Computed values

| compound | space group | system | theory | volume [Å³/atom] | observed |
|---|---|---|---|---|---|
| cubic boron arsenide | - | (111) in-plane biaxial strain of -1.6% | optB88-vdW | 13.6 | unstrained BAs (F-43m): volume 13.63 Å³/atom (diffraction) |
| NH₄I phase IV | - | - | r²SCAN | 13.5 | - |
| trigonal lead zinc telluride (Pb₂ZnTe₃) | #164 | - | PET-OMAD-S (machine-learned potential) | 29.5 | - |
| orthorhombic iron zirconium germanide (Fe₄Zr₄Ge₇) | #69 | - | PBE | 15.6 | - |
| tetragonal tantalum nickel beryllium hydride (Ta₄NiBeH₂) | #97 | - | r²SCAN | 12.0 | - |
| β-lithium aluminide | #227 | ε_[110] = -2%, uniaxial | LDA | 15.1 | - |
| NbRuSb half-Heusler | - | - | LDA | 18.8 | - |
| IrO2 | P42/mnm | - | SevenNet-0 (machine-learned potential) | 11.0 | volume 10.68 Å³/atom (diffraction) |
| hexagonal tungsten vanadium nitride (WVN₂) | #187 | - | r²SCAN | 9.4 | - |
| hexagonal thulium cobalt boride (TmCo₃B₂) | #191 | - | r²SCAN | 10.5 | volume 10.85 Å³/atom (diffraction) |
| MgFeO3 | R-3 | +2% biaxial strain in the (0001) plane | SevenNet-l3i5 (machine-learned potential) | 10.7 | - |
| TiSiF6 | R-3 | - | r2SCAN+U | 12.1 | - |
| hexagonal CoSb₆S₂ | #189 | - | PBEsol | 22.4 | - |
| hexagonal Ba-Sr compound Ba₃Sr | #194 | - | r²SCAN | 64.2 | - |
| rhombohedral calcium zinc tungsten oxide (Ca₂ZnWO₆) | #146 | - | HSE06 | 12.0 | - |
| NiAs-type MgTe | P63/mmc | no spin | r²SCAN | 26.3 | MgTe (P63mc): volume 33.00 Å³/atom (diffraction) |
| K2CaMnCl6 | R-3 | - | r2SCAN+U | 29.2 | - |
| Cu | Fm-3m | +2.25% biaxial strain in the (001) plane | PBEsol | 11.4 | unstrained Cu (Fm-3m): volume 11.81 Å³/atom (diffraction) |
| Mg3Sb2 | P-3m1 | +2% uniaxial strain along [11-20] | r²SCAN | 26.4 | unstrained Mg3Sb2 (P-3m1): volume 26.18 Å³/atom (diffraction) |
| orthorhombic lutetium titanium oxide (Lu₂TiO₅) | #62 | - | HSE06 | 12.8 | - |
| Ti2MoAl5 | P4/mmm | - | PET-OMAD-S (machine-learned potential) | 15.3 | - |
| trigonal B₂NP | #156 | - | PBEsol | 8.7 | - |
| rhombohedral mercury tantalum vanadium sulfide (Hg₂TaVS₄) | #160 | - | PBEsol | 19.7 | - |
| orthorhombic strontium calcium silver phosphide (SrCaAg₂P₂) | #58 | - | HSE06 | 22.3 | - |